Calculated properties

The (1-11) surface of PdTe7O15 (P1) was studied in r2SCAN+rVV10, where its surface energy equals 0.6 J/m2.
Within r2SCAN+U, dugganite-type Pb3Mn3(TeO6)(PO4)2 (remark: without LO-TO splitting) is found to have a highest phonon wavenumber at q = 0 (without LO–TO splitting) of 1059 cm^-1.
A random alloy of CaRu0.25Rh0.75O3 (No. 62) was studied in r²SCAN, where its mean Ru–O NN distance equals 1.96 Å and its mean Rh–O NN distance equals 2.01 Å.
Within r2SCAN with HSE06 band edges, F vacancy in K2GeF6 (P-3m1) (in the growth that favours it most) is found to have a formation energy for E_F in the middle of the band gap of 0.19 eV.
HfTiAs2 (No. 164) was studied in r²SCAN, where its real part of the dielectric function at 633 nm equals 2.8 and its absorptive part ε_2 of the complex permittivity for 633 nm light equals 13.
Within r2SCAN+rVV10, HoPSe4 (No. 2) is found to have an in-plane electron mass of 0.57 mₑ, a density of states effective mass for electrons of 1.3 mₑ, an effective density of states in the conduction band at room temperature of 3.5e+19 cm⁻³, an energy separation between the two lowest conduction bands of 0.59 eV, a m_h* of 1.5 mₑ and an in-plane effective mass of holes of 1.4 mₑ.
Within HSE, RhAsO4 (No. 109) is found to have a computed smallest direct band-gap energy E_g,dir of 1.80 eV and a computed E_g (with SOC) of 1.51 eV.
LiHF (Fmmm) was studied in r2SCAN+rVV10 shifted to the HSE06 gap, where its refractive index n along [100] at λ = 589 nm equals 1.39, its refractive index n_b at 589 nm equals 1.34 and its refractive index n in the crystallographic c direction at λ = 589 nm equals 1.36.
C_As^{0} in TiNbCAs (No. 164) (32-site supercell, all Δμ = 0 relative to the elemental phases) was studied in PET-OMAD-S (machine-learned potential), where its formation energy E_f equals 2.4 eV.
Within r²SCAN, ZrCoPdZn (No. 216) is found to have an imaginary part of the dielectric constant due to interband transitions at 0.5 eV of 63, an imaginary part of the dielectric constant due to interband transitions at 0.75 eV of 36, an imaginary part of the dielectric constant due to interband transitions at 1 eV of 27, an imaginary part of the dielectric constant due to interband transitions at 1.25 eV of 26, an imaginary part of the dielectric constant due to interband transitions at 1.5 eV of 22 and an imaginary part of the dielectric constant due to interband transitions at 2 eV of 19.
Within PBE0, the Ga_Mg-N_O associate in MgO (remark: Ga_Mg–N_O(+4) may not be converged) is found to have a (+4/+2) transition level above the valence band of 0.47 eV.
Within r²SCAN, Sc2Al (No. 194) is found to have a computed band gap of 0.0 eV.
Within r²SCAN, Cd3Zn2Se2Te3 (No. 160) is found to have a harmonic average of the effective mass of holes over crystal directions of 0.263 mₑ.
Within r2SCAN with spin–orbit coupling, holes in Au2SnS3 (No. 36) is found to have an absolute Seebeck coefficient S(T = 900 K) at doping level N = 1e+18 cm⁻³ of 640 uV/K, an absolute Seebeck coefficient S(T = 900 K) at doping level N = 1e+19 cm⁻³ of 446 uV/K, an absolute Seebeck coefficient S(T = 900 K) at doping level N = 1e+20 cm⁻³ of 254 uV/K and an absolute Seebeck coefficient S(T = 900 K) at doping level N = 1e+21 cm⁻³ of 102 uV/K.
Within r²SCAN, Ag6Zn5 (No. 12) is found to have a mean net atomic charge of Ag from Bader analysis of -0.17 e and a mean net atomic charge of Zn from Bader analysis of 0.20 e.
the Fe(110)/1L WSe2 contact was studied in r2SCAN+rVV10, where its unrelaxed interfacial cleavage energy equals 1.17 J/m2, its interlayer distance equals 2.36 Å, its contact work function equals 4.92 eV and its VL shift on addition of the two-dimensional layer equals -0.672 eV.
MgZn2Te3 (No. 156) was studied in HSE, where its lowest zone-centre optic mode frequency (negative when imaginary) equals 37.50 cm^-1.
CoPt2(110) surface (No. 139) (film 3.8 angstroms in thickness) was studied in HSE03, where its net spin moment equals 1.1 μB per atom.
KLi2AcBi2 (No. 164) was studied in r2SCAN+rVV10, where its Bi quadrupolar coupling constant C_Q (absolute value) equals 62.5 MHz and its highest nuclear quadrupole resonance frequency of bismuth equals 10.4 MHz.
The V_Mo-H_i associate in 2H-MoS2 (No. 194) was studied in HSE (remark: v_Mo–H_i(-3) may not be converged), where its E_bind (positive if bound) for V_Mo^{-2} + H_i^{-1} → (V_Mo–H_i)^{-3} equals 1.91 eV.
La8Rh2C (C2/m) was studied in r²SCAN, where its occupation n_2p per C atom equals 3.1 and its occupied C 2p band center relative to the Fermi level equals -1.87 eV.
Within GGA-PBEsol, Hf3ZrS2 (No. 164) is found to have a density of states within about 0.4 eV of the Fermi energy of 0.390 states/eV per atom, a G_H of 56.68 GPa, a Hill-averaged Young's modulus of 149.9 GPa, an elastic modulus C11 of 206.5 GPa, an elastic modulus C12 of 88.79 GPa and an elastic modulus C13 of 116.8 GPa.
CrB-type CaSi(010) surface (terminated by Ca over Si) was studied in r²SCAN, where its surface energy equals 0.6 J/m2.
hexagonal-diamond Ge (No. 194) was studied in r²SCAN, where its F_vib including zero-point energy at 50 K equals 35 meV atom⁻¹, its F_vib including zero-point energy at 100 K equals 32 meV atom⁻¹, its F_vib including zero-point energy at 200 K equals 14 meV atom⁻¹, its F_vib including zero-point energy at 298 K equals -13 meV atom⁻¹, its F_vib including zero-point energy at 600 K equals -140 meV atom⁻¹ and its F_vib including zero-point energy at 1000 K equals -367 meV atom⁻¹.
Within r2SCAN+rVV10 and r2SCAN, defect chalcopyrite CdAl2Te4 is found to have a strongest infrared line wavenumber of 289 cm^-1, an infrared intensity I_IR of the strongest IR-active phonon of 494 km/mol, a total IR intensity of 1723 km/mol and a highest polar LO phonon frequency of 338 cm^-1.
WRu3 (No. 194) was studied in HSE (remark: doubtful: it includes the strain energy of another functional's geometry), where its heat of formation equals -0.1 eV/atom.
Within r2SCAN+U, TlBe2MoF8 (No. 148) is found to have an energy above the convex hull of 7 meV atom⁻¹, a ρ of 4.65 g cm⁻³ and a spin-orbit-corrected formation energy per atom of -3.005 eV/atom.
Within a Pourbaix diagram (r2SCAN, with tabulated energies of ions and oxides), Cu16NbP15N32 (No. 82) (pH: 7) is found to have a thermodynamic driving force for aqueous decomposition at pH 7 and a potential of 1.23 V of 2.81 eV/atom, a dissolved plus gaseous atom fraction on an O- and H-free basis (pH = 7, E = 1.23 V) of 73 % and a V(O-containing solid products)/V(parent) at pH 7, E = 1.23 V of 0.6.
Cu4Hf7S16 (R-3m) was studied in r²SCAN, where its heat of formation equals -1.5 eV/atom.
Within r2SCAN+rVV10 with HSE06 band edges, the 2D heterostructure WTeSe/MoSe2 (remark: this method failed a lab check: barrier for holes) is found to have an E_v(MoSe2) - E_v(WTeSe) of -0.204 eV.
Within r²SCAN, Ru2Rh5Pt2 (No. 2) is found to have a R(450 nm) of 77 %, a R(550 nm) of 80 %, a R(633 nm) of 81 % and a R(650 nm) of 81 %.
Within GGA-PBEsol, AuAgCo2In2 (No. 156) is found to have a net spin moment of 0.2 μB per atom.